Simulation summary

- tetragonal Sc5RhCu4 intermetallic (space group P4/mmm): r²SCAN single-crystal elastic constant C11 151 GPa, single-crystal elastic constant C12 82.1 GPa, single-crystal elastic constant C13 78.1 GPa, single-crystal elastic constant C33 155 GPa, single-crystal elastic constant C44 49.5 GPa, single-crystal elastic constant C66 52.5 GPa
- monoclinic Mn2Au8In intermetallic (space group C2/m): r²SCAN Mn 3d orbital occupancy per atom 5.4, DOS-weighted average of E − EF over occupied Mn 3d states -3.60 eV, Au 5d orbital occupancy per atom 9.7, DOS-weighted average of E − EF over occupied Au 5d states -4.75 eV, In 5s orbital occupancy per atom 1.4, DOS-weighted average of E − EF over occupied In 5s states -6.06 eV
- SiSSe (space group Cmmm), at 4 GPa: rev-vdW-DF2 (remark: without LO-TO splitting) top zone-centre optical mode 581 cm-1
- Mn2Si3O8 (space group P2221): HSE06 calculated E_gap 2.18 eV
- HfSiO4 (space group I41/amd), F on O's site next to Y on Hf's site: PBE0 (remark: the host may rearrange around F_O–Y_Hf(-2); the host may rearrange around F_O(-1)) binding energy for (F_O-Y_Hf)²⁻ formed from F_O¹⁻ + Y_Hf¹⁻ (> 0 is attractive) -0.11 eV
- tetragonal Ba2AgPuO6 (barium silver plutonium oxide) (space group I4/m): r²SCAN (remark: has imaginary modes; without LO-TO splitting) top zone-centre optical mode 642 cm-1
- CeSeBr (space group P21/c): r²SCAN+rVV10 cell volume per atom 31.5 Å³/atom
- hexagonal CeCrGe3 (cerium chromium germanide) (space group P63/mmc): r²SCAN cell volume per atom 19.2 Å³/atom; vs measured: volume 18.74 Å³/atom (295 K, diffraction)
- tetragonal CsNa2VSe4 (cesium sodium vanadium selenide) (space group I-42m): HSE06 calculated E_gap 1.96 eV
- A15 Nb3Pb: r²SCAN, corrected for spin-orbit coupling formation energy 0.02 eV atom⁻¹; vs measured: formation enthalpy -41.6 kJ/mol (high-temperature direct synthesis calorimetry)
- P in place of Si at the interface of SiO2 on Si(001), abrupt model, 1.69×10¹⁴ per cm²: HSE06 (remark: an idealized interface; this method failed its lab check) solute segregation energy ΔE_seg referenced to a bulk-like site in Si -0.19 eV
- C26H16O2 (space group P21/c), +3% biaxial strain in the (010) plane: rVV10 cell volume per atom 9.9 Å³/atom; vs measured: unstrained C26H16O2 (P21/c): volume 10.26 Å³/atom (296 K, diffraction)
- monoclinic Ga2Se5 (gallium selenide) (space group C2/m), two-dimensional crystal, 2-layer: PET-MAD-S 1.6+D3(BJ) (machine-learned potential) cleaving energy 0.32 J/m²
- CrUF6 (space group C2/m): HSE06 maximum absolute site-projected moment within Cr spheres 3.14 μB, maximum absolute site-projected moment within U spheres 1.68 μB
- monoclinic In2Sn3S7 (indium tin sulfide) (space group P21/m): r²SCAN + spin-orbit coupling (remark: The undoped crystal's own electrons and holes change the coefficient by 10 μV/K or more up to 10¹⁸ per cm³ at 600 K and up to 10¹⁹ at 900 K, and the second set's often at heavier doping and lower temperature too. Those values hang on the gap, and on giving electrons and holes the same relaxation time. r2SCAN usually makes a gap too narrow. HSE06 gives these bands a gap of 1.02 eV) undoped Seebeck coefficient α at 600 K (scattering rate ∝ DOS) 35 uV/K, undoped Seebeck coefficient α at 900 K (scattering rate ∝ DOS) 82 uV/K
- Hf2NiSi3 (space group Fmmm): r²SCAN interband imaginary permittivity ε″ at 0.5 eV 59, interband imaginary permittivity ε″ at 0.75 eV 43, interband imaginary permittivity ε″ at 1 eV 36, interband imaginary permittivity ε″ at 1.25 eV 28, interband imaginary permittivity ε″ at 1.5 eV 23, interband imaginary permittivity ε″ at 2 eV 21